DFT results

* Al₂RhTi₃N (Fd-3m, cubic): r2SCAN abs(C_Q) for N 0.218 MHz, highest N NQR frequency 0.164 MHz
* ordered Sn₀.₅Si₃Ge₂.₅C (R3m, rhombohedral), gallium on the silicon site (Ga_Si) (site 5 of 6), 1 out of 18: GFN1-xTB (tight binding) electronic density of states near the Fermi level (within about 0.4 eV) 0.157 states/eV per atom
* ordered Nb₃In₀.₂₅Al₀.₇₅ (Pmmm, orthorhombic): r2SCAN plasma energy ħω_p 3.11 eV, v_F,rms 2.21 ×10⁵ m/s, ρλ 12.6 ×10⁻¹⁶ Ω m², smallest principal plasma frequency 3.06 eV, ħω_p (max) 3.17 eV, resistivity–mean free path product along the best axis 12.1 ×10⁻¹⁶ Ω m²
* CdO (P42/mmc): PBEsol+SOC theoretical bandgap 0.00 eV [measured: CdO (Fm-3m): optical gap 2.3 eV (undoped)]
* EuB₆ (Pm-3m, cubic): RPBE V/N 10.5 Å^3/atom [measured: volume 10.51 Å³/atom (diffraction)]
* Al₂CdSiP₄ (0 1 0) (Pc, monoclinic): r2SCAN+rVV10 surface energy γ 0.84 J m⁻²
* Al₈SiCN₄S₂ (Amm2, orthorhombic), -1.5% uniaxial deformation along [100]: MACE-MPA-0 (machine-learned potential) strain energy per atom 1.324 meV per atom, tension-positive uniaxial stress -2.030 GPa
* ZrTeSe4 (P2/m): LDA m_h* (harmonic average over directions) 0.145 m0
* TiW₂Ta (Imm2, orthorhombic): HSE06 electronic density of states near the Fermi level (within about 0.2 eV) 0.699 states/eV per atom, average Fermi velocity 4.995 10⁵ m/s
* Zn₄Ni₄Sr₃ (Immm, orthorhombic), double counting: fixed, bands: pbesol, kelvin: 600: PBEsol+DMFT at 600 K with a fixed double counting, paramagnetic DMFT gap in the paramagnetic phase 0.0 eV, correlation-induced mass enhancement calculated with DMFT 1.20, electronic specific heat coefficient γ per formula unit from dynamical mean-field theory 16.0 mJ/(mol K²), largest long-time local moment (z component, paramagnetic DMFT) 0.10 Bohr magnetons, maximum root-mean-square z component of the instantaneous local moment in DMFT 0.87 Bohr magnetons
* InScO₃ (R-3, rhombohedral), nitrogen on the oxygen site (N_O): r2SCAN with HSE06 band edges (remark: further charges may be stable) zero-phonon line (ZPL) for electron capture at q = 0 2.55 eV, reorganisation energy λ for electron capture by a centre of charge 0 0.90 eV, ⟨ħω⟩ (e⁻ capture, initial q = 0) 55 meV, Huang–Rhys factor S (lower bound, electron capture, q = 0) 16.3, emission peak energy for radiative electron capture in charge state 0 1.65 eV
* a-ZrO₂–NiSb interface: r2SCAN with HSE06 band edges (remark: a learned potential made the glass; doubtful) p-type barrier height 3.203 eV
* Mo₂ScLiO₈ (P-3m1, trigonal): r2SCAN shortest Mo–O bond length 1.70 angstrom, shortest Sc–O bond length 2.09 angstrom, shortest Li–O bond length 2.28 angstrom
* Al₃Ga₈Y₃ (Immm, orthorhombic): r2SCAN real part of the dielectric function at 633 nm -10, imaginary permittivity ε″ at 633 nm 31
* CoCl2·H2O (Pna21): r2SCAN+U+rVV10 and HSE06 highest polar LO phonon frequency 3648 cm⁻¹
* AlFeCsH₆ (P312, trigonal): r2SCAN hydrogen 1s occupation number per atom 1.2, centroid of the occupied H 1s PDOS (E_VBM = 0) -4.20 eV
* WHgI₆ (P-1, triclinic): r2SCAN+rVV10 theoretical density 5.83 g/cc, energy above the lowest-energy combination of other phases 34 meV per atom, cohesive energy 2.41 eV per atom
* LaCu7O12 (Im-3): r2SCAN+U Γ_4ph/Γ_total of heat-carrying phonons at room temperature (r2SCAN+U, BTE) 3.0 %
* TaCuLi₄O₆ (C2, monoclinic): r2SCAN E(VB) − E(VB−1) in the spin channel of the valence-band maximum 0.00 eV
* Cu2CdSnTe4 (I-42m): r2SCAN+SOC (remark: The undoped crystal's own electrons and holes change the coefficient by 10 μV/K or more up to 10¹⁹ per cm³ at 300 K, up to 10²⁰ at 600 K and up to 10²⁰ at 900 K, and the second set's often at heavier doping and lower temperature too. Those values, of which some even have their sign reversed, hang on the gap, and on giving electrons and holes the same relaxation time. r2SCAN usually makes a gap too narrow. HSE06 gives these bands a gap of 0.51 eV) intrinsic Seebeck coefficient at 900 K with DOS scattering -78 μV/K
* GaPt₉Mn₂ (P4/mmm, tetragonal): r2SCAN+SOC magnetocrystalline anisotropy constant 0.72 MJ/m³, magnetocrystalline energy 0.41 meV per magnetic atom, magnetic anisotropy field H_K 3.1 T, dimensionless magnetic hardness (κ) 1.60, theoretical maximum energy product 71 kJ/m³, magnetic polarization J (spin only) 0.60 T
* Pd₄MgSr₂Ge₃ (P-4m2, tetragonal): r2SCAN mean Bader basin volume V_Bader of Sr 18.4 Å3, mean Bader basin volume V_Bader of Mg 6.8 Å3, mean Bader basin volume V_Bader of Pd 24.1 Å3, mean Bader basin volume V_Bader of Ge 20.3 Å3
* rutile NiF₂ (P4₂/mnm, tetragonal), fluorine diffusion via vacancies, ion charge: -1, path: the easiest: r2SCAN+U on a learned potential's paths migration energy ΔE_m 0.81 eV
* stannite-type CoCu₂SiS₄, temperature: 300 K: r2SCAN phonon frequency below which 50% of the heat is carried 44 cm⁻¹, phonon frequency below which 90% of the heat is carried 80 cm⁻¹